First-principles data

r2SCAN+D3(BJ) gives C6H16Al2Cl4N2 (P-1) (P = 0.5 GPa) a lattice parameter along the a axis of 6.611 Å, a lattice constant b of 7.167 Å, a lattice parameter c of 7.963 Å, a volumetric mass density of 1.608 g/cc, a mean nearest-neighbour distance of 1.309 Å and a minimum distance from Cl to its nearest neighbors of 2.113 Å. r2SCAN+D3(BJ) predicts that AlOCl (Pmmn) has a lattice parameter along the a axis of 3.134 Å, a lattice constant b of 3.610 Å, a lattice parameter c of 7.757 Å, a volumetric mass density of 2.968 g/cc and a mean nearest-neighbour distance of 2.000 Å. Experimentally, it has a = 3.61, b = 3.62, c = 7.67 Å (diffraction, on the paper's own axes) and a density of 2.6 g/cm³ (powder, X-ray density, X-ray diffraction). DFT-r2SCAN predicts that AlZnCa4 (P4/mmm) has a lattice parameter along the a axis of 3.717 Å, a lattice parameter c of 13.38 Å, a volumetric mass density of 2.270 g/cc and a mean nearest-neighbour distance of 3.192 Å. DFT-r2SCAN predicts that Ti-site Nb (NbTi) in Mo4W2TaTi (R-3m) (25% Nb doping) has a lattice parameter along the a axis of 4.491 Å, a lattice parameter c of 43.88 Å, an average distance from the dopant site to its 8 nearest neighbors of 2.750 Å and a relative change in volume per atom of 0.444 %.